Simulation summary

[PET-OMat-S (machine-learned potential)] Al3InSc2N6 [C2/m]: lowest zone-centre optic mode frequency (negative when imaginary) = -129.5 cm⁻¹
[optB86b-vdW] IrSeI [F-43m]: density = 8.15 g/cm³
[PBEsol] NaCl-type CsF, 3 GPa: m_e* = 0.56 m₀
[PBEsol] omega-phase Ti, +1% [1-100] uniaxial strain: average transverse strain = -0.259 %
[PBEsol] B2 AlCo, biaxially strained by +1.5% in the (111) plane: density of states within about 0.2 eV of the Fermi energy = 0.441 states/eV per atom, mean Fermi velocity ⟨v_F⟩ = 3.107 10⁵ m/s, Drude ħω_p (rms average over x, y and z) = 4.021 eV, in-plane Drude plasma frequency = 4.010 eV, ω_p ∥ c = 4.043 eV, directionally averaged resistivity–mean free path product = 16.88 10⁻¹⁶ Ω m²
[HSE06] uncomplexed niobium point defect in the polar HfO2 polymorph with μ(O) at −3.5 eV relative to its reference: first-electron relaxation energy = 0.899 eV, optical trap depth of the first electron = 3.31 eV, E_binding = 0.000 eV
[PBEsol+DMFT at 600 K, paramagnetic] V2Co3O10 [R-3m], double counting: following, kelvin: 600: gap in the paramagnetic DMFT spectral function = 0.0 eV, DFT+DMFT mass enhancement factor = 1.5, Sommerfeld constant per formula unit calculated within DMFT = 45.8 mJ/(mol K²), largest long-time local moment (z component, paramagnetic DMFT) = 0.4 μ_B, highest DMFT-calculated instantaneous local moment along the quantization axis = 1.26 μ_B
[r2SCAN+rVV10] K2RbTe3 [Cmcm]: volume = 42.2 Å³ per atom
[PBEsol] c-BP: mean phonon thermal conductivity κ_ph at a temperature of 300 K = 515.7 W/m-K, directionally averaged lattice thermal conductivity at 300 K without isotope scattering = 577.1 W/m-K; vs measured: thermal conductivity = 490 W/(m K) (295 K, time-domain thermoreflectance)
[r2SCAN] Cu2SnSb [P-6m2]: density of states within about 0.2 eV of the Fermi energy = 0.369 states/eV per atom, mean Fermi velocity ⟨v_F⟩ = 8.736 10⁵ m/s, Drude ħω_p (rms average over x, y and z) = 7.171 eV, in-plane Drude plasma frequency = 7.487 eV, ω_p ∥ c = 6.492 eV, directionally averaged resistivity–mean free path product = 10.16 10⁻¹⁶ Ω m²
[r2SCAN+rVV10] Bi3SnPt2 [Pm]: calculated band gap = 0.00 eV
[PET-MAD-S 1.6+D3(BJ) (machine-learned potential)] MoWS2Te2 [Cm], 2D sheet, 1-layer: energy of cleavage = 0.49 J/m^2
[PBE] Fe4TaSc [F-43m]: largest local moment = 1.82 μ_B, μ_0M = 0.87 T, spin polarization ratio at the Fermi energy (absolute value) = 12 %, lowest energy among non-FM spin configurations, referenced to FM = 63 meV per magnetic atom; vs measured: Fe4TaSc (alloy, P63/mmc): ordered moment = 0.38 μB (for Fe, 1.5 K, neutron powder diffraction)
[r2SCAN+rVV10] Nb2O3I2Br2 [C2]: ΔE_f = -1.76 eV per atom
[r2SCAN+rVV10, for the best-conducting or the mean polarisation] Sc2HfSe4 [P2/c], wavelength: 633, thickness: 200: energy of the lowest-lying plasmon mode for the most conducting or the mean polarization = 1.68 eV
[r2SCAN, of the electrons alone, at long wavelengths] AlCuLi2P2 [I-42d]: refractive index n = 3.022, Δn = 0.005
[r2SCAN with independent particles and G0W0's gap, at long wavelengths] MgIn2S4 [Imma], gap: G0W0, wavelength: 450, thickness: 500: index of refraction n(λ → ∞) at the independent-particle level = 2.39, long-wavelength birefringence in the independent-particle approximation = 0.028
[r2SCAN] NaB2AsO6 [Fdd2]: ΔE_f = -2.01 eV per atom
[r2SCAN+rVV10] IrSBr5 [Cc]: volume = 30.3 Å³ per atom
[r2SCAN] Ba(N3)2 [Fddd]: calculated direct gap E_g^dir = 4.22 eV
[PBE+D3(BJ)] HgPbTe2 [R3m], 2D sheet, 3 ML: energy of cleavage = 0.37 J/m^2
[r2SCAN+rVV10] KLaSe2 [R-3m]: density = 4.38 g/cm³, formation energy with respect to competing phases = -104 meV atom⁻¹, crystal binding energy relative to isolated atoms = 4.74 eV per atom
[PBE] BiSbSe3 [R3m], 2D sheet, 1-layer: valence band maximum below the vacuum level = 5.61 eV
[HSE06] LuAlO3 [P63/mmc]: calculated direct gap E_g^dir = 5.68 eV